Calculated properties

crystal, symmetry, case, measured, theory, remark, result
non-crystalline Se0.78Ge0.1Te0.07P0.05, -, -, -, r²SCAN+rVV10, a learned potential made the glass; this method failed its lab check; its conductivities tend to be low, Allen-Feldman thermal conductivity (600 K) 0.128 W/(m K)
half-Heusler ThRhSb, -, -, -, r²SCAN+rVV10 and r²SCAN, -, elastic constant (C11) 217 GPa; elastic constant (C12) 78.1 GPa; elastic constant (C44) 37.8 GPa
BeP2, C2/c, "S on P's site, site 8f at 0.17 0.06 0.92", -, r²SCAN with HSE06 band edges, -, emission width at 300 K (hole capture at charge 0) 0.34 eV
YRhIr, Imma, "(001) surface, ending in half a plane of Rh over Y", -, r2SCAN, -, surface energy 2.02 J/m2
double perovskite Ca2NiWO6, -, -, "ordered moment 1.94 μB (for Ni, at 10 K, by neutron diffraction, on a powder)", r²SCAN+U, -, largest atomic moment 1.71 μB; magnetisation 0.00 T; lead of parallel spins over the best other order -10 meV per magnetic atom
PuHS, P-6m2, -, -, r2SCAN, -, nearest neighbours (Pu–H) 2.22 Å; nearest neighbours (Pu–S) 2.92 Å
strontium lanthanum indium antimonide Sr2LaIn2Sb4, C2/m, -, -, r²SCAN+rVV10, -, mean Bader basin volume (Sr) 22.0 Å³; mean Bader basin volume (La) 24.4 Å³; mean Bader basin volume (In) 25.5 Å³; mean Bader basin volume (Sb) 43.5 Å³
NbO2I, Pnma, -, -, r²SCAN + spin-orbit coupling, "The undoped crystal's own electrons and holes change the coefficient by 10 μV/K or more up to 10¹⁸ per cm³ at 900 K, and the second set's often at heavier doping and lower temperature too. Those values hang on the gap, and on giving electrons and holes the same relaxation time. r2SCAN usually makes a gap too narrow. HSE06 gives these bands a gap of 1.67 eV", undoped carriers of each sign (600 K) 3.2e+15 per cm³; undoped carriers of each sign (900 K) 2.6e+17 per cm³
intermetallic Ni7Pt5, Pmmm, -, -, r2SCAN, -, states at the Fermi level per eV per atom of its element (Ni 3d) 1.30; states at the Fermi level per eV per atom of its element (Pt 5d) 0.56
CsBiSeS, R3m, -, -, r²SCAN + spin-orbit coupling, -, valence spin splitting 78 meV; conduction spin splitting 0.00 meV
antiperovskite FeCo3N, -, -, -, r2SCAN, -, shear modulus 113 GPa; Young's modulus 293 GPa
Ti2Ni2PtCuAl2, P-4m2, -, -, r2SCAN, -, mean Bader basin volume (Ti) 9.5 Å³; mean Bader basin volume (Ni) 16.2 Å³; mean Bader basin volume (Pt) 24.4 Å³; mean Bader basin volume (Cu) 16.8 Å³; mean Bader basin volume (Al) 7.3 Å³
barium samarium ruthenium oxide Ba3SmRu2O9, P6_3/mmc, -, -, r2SCAN, 4f levels left out, energy above hull 0.0 meV/atom; density 6.71 g/cm³; net moment without 4f moments 0.00 μB per formula unit
hafnium tin selenide HfSnSe4, C2/m, -, -, r²SCAN+D3(BJ), -, lowest optical phonon at the zone centre (negative if imaginary) 38.44 cm⁻¹
thallium neptunium plutonium selenide Tl3Np2PuSe6, C2/m, -, -, r²SCAN+rVV10, -, energy above hull 0.0 meV/atom; cohesive energy 4.45 eV/atom; density 8.33 g/cm³
intermetallic Sc8Ga2Sn, C2/m, -, -, r2SCAN, -, states at the Fermi level per eV per atom of its element (Sc 3d) 0.98; states at the Fermi level per eV per atom of its element (Ga 4s) 0.014; states at the Fermi level per eV per atom of its element (Ga 4p) 0.29; states at the Fermi level per eV per atom of its element (Sn 5s) 0.010; states at the Fermi level per eV per atom of its element (Sn 5p) 0.14
Ag0.333Cu2.667PSe4, Pmn2_1, random mixed crystal, -, r2SCAN, -, formation energy -0.19 eV/atom
Ca3Ge3Si, C2/m, -, -, r2SCAN, -, resistivity times mean free path along worst axis 57.6 ×10⁻¹⁶ Ω m²
BaNb2O3(AsO4)2, R-3m, -, -, r2SCAN, -, energy above hull 9 meV/atom; cohesive energy 5.58 eV/atom; density 4.33 g/cm³
Bi4Se3S3, R3m, -, -, r²SCAN+D4, -, density 6.99 g/cm³; energy above competing phases 9 meV/atom
strontium platinum germanide SrPtGe, P2_13, "(111)-oriented surface, outermost layer 3 Sr, subsurface 3 Pt and, on the other side, outermost layer 3 Ge, subsurface Pt", -, r2SCAN, -, mean surface energy 1.11 J/m²; mean tensile surface stress averaged over directions 0.4 N/m
cuspidine (Ca4Si2O7F2), -, "lanthanum-on-calcium substitution, 4e site at (0.03, 0.08, 0.32), most favorable growth conditions for the defect", -, r²SCAN with HSE06 band edges, further charges may be stable, formation energy with Fermi level at valence band top (charge +1) -4.15 eV; formation energy with Fermi level at valence band top (charge -1) 7.51 eV
intermetallic La2Ir2Au, Immm, -, -, SCAN, -, density of states within about 0.2 eV of the Fermi level 0.645 states/eV per atom
Ir/GaP(100), -, -, -, r²SCAN with HSE06 band edges, this method failed a lab check: a barrier's change between two contacts on one III–V crystal; this method failed a lab check: a barrier's change between two nitrides or other such compounds on Si or Ge, electron barrier 0.98 eV; hole barrier 1.25 eV
RuTlF6, R-3, "Pd substituting for Ru, 1 in 4", -, PBEsol+DMFT, -, largest lasting moment of a d shell in the paramagnet 2.638 μB; largest instantaneous moment of a d shell 2.855 μB
AgPbAsO4, P-1, -, -, r2SCAN, -, field gradient Vzz (Ag) -16.2 ×10²¹ V/m²; field gradient's asymmetry (Ag) 0.56; field gradient Vzz (Pb) -19.1 ×10²¹ V/m²; field gradient's asymmetry (Pb) 0.58; field gradient Vzz (As) -1.03 ×10²¹ V/m²; field gradient's asymmetry (As) 0.67
intermetallic Co2IrPt3, Cmmm, Mössbauer signal from 193Ir nuclei, -, r2SCAN, -, isomer shift against Ir metal (Ir) -0.45 mm/s
Al6Si5, R-3c, -0.8% biaxial strain in the (0001) plane, -, MS-B86bl, -, volume 19.1 Å³/atom
half-Heusler HfCoAs, -, -, -, HSE06, -, calculated least direct gap 2.35 eV; calculated band gap with spin-orbit coupling 1.75 eV; calculated least direct gap with spin-orbit coupling 2.32 eV
La3Co2C3, Pm, -, -, r2SCAN, -, density 6.55 g/cm³; energy above competing phases 135 meV/atom; cohesive energy 5.63 eV/atom; states at Fermi level 0.40 per eV per atom
tantalum vanadium silicide Ta5V5Si6, Amm2, -, -, r2SCAN, -, calculated band gap 0.00 eV
SrCaMg, P4/nmm, -, -, r2SCAN, -, field gradient Vzz (Sr) 0.92 ×10²¹ V/m²; field gradient's asymmetry (Sr) 0.00; quadrupole coupling size (Sr) 6.79 MHz; highest NQR line (Sr) 1.13 MHz; field gradient Vzz (Ca) -0.06 ×10²¹ V/m²; field gradient's asymmetry (Ca) 0.00